Computed values

1. amorphous Ge–S (41 at.% Ge and 59 at.% S): r2SCAN+rVV10 (remark: a learned potential made the glass) density 3.175 g/cm³, Young's modulus 24.322 GPa, mean coordination 2.783, mean bond length 2.282 Å, formation energy -0.237 eV/atom
2. CuLa<sub>3</sub>O (space group Cmcm): DFT-r2SCAN density 6.77 g/cm³
3. LiWO2 (space group P-1): DFT-r2SCAN density 9.96 g/cm³, energy above competing phases 164 meV/atom, cohesive energy 5.76 eV/atom
4. Mg<sub>2</sub>BaSb<sub>2</sub> (space group P-3m1): DFT-r2SCAN density 4.380 g/cm³, mean distance to the nearest neighbour 3.026 Å, lattice constant a 4.790 Å, lattice constant c 8.192 Å, mean distance from the Sb site to its 4 nearest neighbours 2.902 Å; vs experiment: density = 4.47 g/cm³ (Al2CaSi2 type, X-ray density), a = 4.768, c = 8.129 Å (polycrystal, powder X-ray diffraction)